First-principles data

Crystal, Space group, System, Method, Remark, Result, measured
P63/mcm Sc5Ge3(10-10) on I41/amd Sn(100), -, -, r2SCAN+rVV10, -, ideal work of separation (W_sep) 2.09 J m⁻²; shortest interfacial contact distance 2.93 angstrom; work function difference (Sc5Ge3 minus Sn) -0.94 eV, -
tetragonal silver gallium ditelluride, P-4m2, -, r2SCAN, -, D_calc 5.85 g/cm³; energy relative to competing phases 32 meV/atom; cohesive energy of the solid 2.87 eV/atom, "AgGaTe2 (I-42d): cohesive energy = 2.81 eV per atom (mass spectrometry); AgGaTe2 (chalcopyrite, I-42d): density = 6.05 g/cm³ (X-ray)"
monoclinic O20Sn9Ti, C2/m, -, r2SCAN, -, single-crystal elastic constant C11 409 GPa; single-crystal elastic constant C12 123 GPa; single-crystal elastic constant C13 180 GPa; single-crystal elastic constant C22 427 GPa; single-crystal elastic constant C23 41.6 GPa; single-crystal elastic constant C33 399 GPa, -
orthorhombic Rh2W, Pnma, -, r2SCAN, -, CIELAB lightness L* 83; CIELAB a* 0.00; CIELAB b* 0.00; colour coordinate C* (CIELAB) 1, -
tetragonal silver mercuric iodide, P-42m, point defect Hg_Ag, r2SCAN+rVV10 with HSE06 band edges, further charges may be stable, transition level (+/-) above E_v 1.53 eV; transition level (+/-) below E_c 0.50 eV, -
L10 CoPt, P4/mmm, single magnesium impurity atom, r2SCAN, it replaces Co, enthalpy of dissolution per solute atom at saturation 0.59 eV; ΔV 4.7 Å³ per solute atom, -
orthorhombic S2Sn3Te, Immm, -, r2SCAN, -, calculated band gap E_g 0.00 eV, -
RbInP2Se6, P-1, -, r2SCAN+rVV10, -, average Bader volume per Rb atom 28.9 Å³; average Bader volume per In atom 17.2 Å³; average Bader volume per P atom 15.0 Å³; average Bader volume per Se atom 33.2 Å³, -
I4/mmm La2BiO2 (101)/P42/mnm GeO2 (100) stack, -, -, r2SCAN+rVV10, -, shortest interfacial contact distance 2.37 angstrom; dipole-induced potential shift at the interface -3.94 eV, -
C8H11Br3Ti, P-1, -, HSE06, -, calculated E_g^dir 3.30 eV; calculated energy gap including spin-orbit interaction 3.30 eV, -
rhombohedral Bi2Se4Si, R-3m, -, rev-vdW-DF2, -, atomic volume 26.5 A^3/atom, -
Y3ZrSb4, P2/c, 121Sb Mössbauer spectrum, r2SCAN+rVV10, -, site-averaged isomer shift δ_IS (rel. to InSb) 1.51 mm/s, -
monoclinic gallium sesquioxide, -, Cl_O-C_O pair, HSE06, C_O–Cl_O(+5) may not be converged; the host may rearrange around C_O–Cl_O(+5), pair binding energy for (C_O–Cl_O)[5+] from C_O[4+] + Cl_O[+] (energy released on pairing) -1.06 eV, -
Ca2Tm2Cu5O10, P21/c, -, r2SCAN+U, -, D_calc 6.55 g/cm³; energy relative to competing phases 42 meV/atom, -
In2Al4As3Bi3, P3m1, -, vdW-DF2, without LO-TO splitting, maximum zone-center phonon frequency (no LO-TO splitting) 309 1/cm, -
CsCl-type AuZn, -, -, r2SCAN, -, atomic volume 15.6 A^3/atom, volume = 15.48 Å³/atom (diffraction)
hexagonal Ge6Mn6Nd, P6/mmm, -, r2SCAN, -, 5d-projected local density of states at the Fermi level per eV per neodymium atom 0.32; 3d-projected local density of states at the Fermi level per eV per manganese atom 0.52; 4s-projected local density of states at the Fermi level per eV per germanium atom 0.014; 4p-projected local density of states at the Fermi level per eV per germanium atom 0.13, -
tetragonal Ag4Se5Te, I4/m, "(101) surface, Ag-terminated, with Se, Ag and Se beneath", r2SCAN, -, vacuum work function 5.23 eV, -
amorphous Si3N4, -, electrons trapped by the film itself, HSE06, this method missed its lab check in oxides; a learned potential made the glass; often inside a band, "1σ site-to-site variation in the vertical trap level above E_V, charge state change -1 to -2 0.42 eV", -
Ru(0001) on Ta2C(01−12) (anti-CdI2 structure), -, -, r2SCAN+rVV10, -, "separation work 4.49 J m⁻²; min(W_sep, 2γ_metal) 4.49 J m⁻²; contact angle θ 67 deg; separation between the metal and substrate slabs 1.92 angstrom", -
orthorhombic Br2OOs, Immm, -, HSE06+D3(BJ), -, lowest zone-center optical phonon frequency (negative if imaginary) 91.26 1/cm, -
tetragonal CuMn2Ni, I4/mmm, -, OFR2, -, total magnetic moment per atom 0.00 μB per atom, -
tetragonal AlCaNY2, P4/mmm, -, r2SCAN, -, CIELAB lightness L* 75; CIELAB a* -3; CIELAB b* 0.00; colour coordinate C* (CIELAB) 3, -
rhombohedral Ca3I8Mn, R-3m, -, r2SCAN+U+rVV10, -, electron DOS mass m_de 0.70 m0; 300 K effective density of conduction-band states N_C 1.5e+19 per cm³; energy difference from the first conduction band to the next with the same spin 0.13 eV; effective mass of a hole (m*_h) 1.6 m0; m_dh* 2.3 m0; VB effective density of states at room temperature 8.8e+19 per cm³, -